Na3Tl3CrO8 in R-3m / r2SCAN / hole effective mass m$_{h}$* in the (001) plane 3.0 m0
Mg4Rh2Bi5 in P2/m / r2SCAN / hyperbolic window width 0.00 eV / absorptive part ε$_{2}$ of the interband dielectric function averaged from 800 to 2500 nm 38
Y$_{5}$SiBi$_{4}$ in I4/m / r2SCAN+rVV10 / C$_{16}$ 20.4 GPa
zinc-blende CdTe in F-43m, +2% uniaxial strain along [001] / PET-OMat-S (machine-learned potential) / average lattice thermal conductivity at room temperature 5.872 W/m-K / in-plane (⊥ c) lattice thermal conductivity at room temperature 5.814 W/m-K / κ$_{L}$,c(300 K) 5.987 W/m-K / lattice thermal conductivity (κ$_{xx}$ + κ$_{yy}$ + κ$_{zz}$)/3 at room temperature with one isotope per element 5.973 W/m-K [experiment: unstrained CdTe (F-43m): thermal conductivity 7.5 W/(m K) (300 K), thermal conductivity 0.06 W/(cm K), or 6 W/(m K) (300 K)]
LiPrHf$_{2}$N$_{4}$ in Cmcm / r2SCAN / energy separation ΔE to the next valence band 0.00 eV
Ga$_{2}$Se$_{3}$ in R-3 / HSE06 / calculated VBM–CBM gap 0.00 eV [experiment: Ga2Se3 (phase not stated): band gap 2.0 eV]
MgF2 in Pa-3, at 2 GPa / PBEsol / lowest zone-centre optic mode frequency (negative when imaginary) 116.5 cm-1 / average lattice thermal conductivity at room temperature 9.812 W/m-K / lattice thermal conductivity (κ$_{xx}$ + κ$_{yy}$ + κ$_{zz}$)/3 at room temperature with one isotope per element 9.901 W/m-K [experiment: MgF2 (P42/mnm) at ambient pressure: thermal conductivity 15 W/(m K) (293 K)]
ordered Zr$_{0.5}$Ti$_{0.5}$AuGe$_{2}$ in P4mm / r2SCAN / N(E$_{F}$) with SOC 0.41 per eV per atom
ferroelectric LiNbO3 in R3c, Fe on Nb's site / r2SCAN with HSE06 band edges (remark: further charges may be stable) / zero-phonon line energy E$_{ZPL}$ for capture of an electron by the defect with charge 0 2.70 eV / d$_{FC}$ (electron capture, initial charge state 0) 1.09 eV / average phonon energy for electron capture in charge state 0 75 meV / lower-bound estimate of the Huang–Rhys parameter S for electron trapping in charge state 0 14.5 / photoluminescence peak energy for radiative recombination of a conduction-band electron with the defect in charge state 0 1.61 eV
Pt$_{3}$Ga/AlGaN$_{2}$(000-1) Schottky contact / r2SCAN / interfacial energy σ 1.26 J/m²
LaFe12O19 in P63/mmc / r2SCAN+U / electron band mass 2.20 m0
Ba2AgAu3Ge4 in P-4m2 / r2SCAN / Ba 5p electron count per atom (filled states) 6.0 / DOS-weighted average of E − E$_{F}$ over occupied Ba 5p states -13.35 eV / Ag 4d electron count per atom (filled states) 9.8 / DOS-weighted average of E − E$_{F}$ over occupied Ag 4d states -4.89 eV / Au 5d electron count per atom (filled states) 9.6 / DOS-weighted average of E − E$_{F}$ over occupied Au 5d states -4.93 eV
SrCa$_{2}$S$_{3}$ in P-3m1 / r2SCAN (remark: without LO-TO splitting) / highest phonon wavenumber at q = 0 (without LO–TO splitting) 312 cm-1
Ag$_{3}$Hg$_{2}$In$_{3}$Te$_{8}$ in P-4 / HSE06+SOC / intrinsic Seebeck coefficient at room temperature -615 uV/K / intrinsic Seebeck coefficient at 600 K -299 uV/K / intrinsic Seebeck coefficient at 900 K -198 uV/K
ZrS$_{2}$ in P6$_{3}$mc, Zr vacancy defect / r2SCAN+rVV10 with HSE06 band edges / charge-state transition level (2+/0) referenced to the VBM 0.41 eV / charge-state transition level (2+/0) under the CBM 1.37 eV / charge-state transition level (0/2-) referenced to the VBM 1.18 eV / charge-state transition level (0/2-) under the CBM 0.60 eV / charge-state transition level (2-/4-) referenced to the VBM 1.56 eV / charge-state transition level (2-/4-) under the CBM 0.22 eV
Cmcm ScSi(010) on Pbam Y4C5(100) / r2SCAN+rVV10 / work of separation 1.35 J/m² / minimum distance across the interface d$_{min}$ 2.36 Å / contact potential difference -0.81 eV
Rb$_{2}$SeO$_{3}$ in P321 / r2SCAN shifted to the HSE06 gap / ordinary-ray index of refraction at a wavelength of 589 nm 1.69 / index of refraction for c-polarized light (589 nm) 1.60
CsTlSiF$_{6}$ in P312 / HSE06 / calculated VBM–CBM gap 5.71 eV
Sr$_{6}$ZnAl$_{2}$ in Immm / r2SCAN / density of states at the Fermi level 0.65 per eV per atom
Hf$_{2}$Zn$_{2}$Al in P4/mbm / r2SCAN / N(E$_{F}$) with SOC 0.46 per eV per atom / SOC-corrected cohesive energy 4.05 eV per atom
Cs$_{2}$Am(AsO$_{4}$)$_{2}$ in I4$_{1}$/amd / r2SCAN / N$_{V}$ (300 K) 4.6e+20 per cm³ / energy separation to the next valence band of the same spin 0.00 eV / energy distance to the opposite-spin VBM 0.32 eV
Cu$_{3}$TaTe$_{3}$S in R3m / r2SCAN+rVV10 (remark: without LO-TO splitting) / highest phonon wavenumber at q = 0 (without LO–TO splitting) 398 cm-1
Sr$_{2}$CaP$_{2}$ in Ibam, Li substitutional on Ca / r2SCAN+rVV10 with HSE06 band edges / charge-state transition level (+/-) referenced to the VBM 0.44 eV / charge-state transition level (+/-) under the CBM 1.52 eV
CrZrNbO6 in P42nm / HSE06 / calculated minimum direct band gap 3.81 eV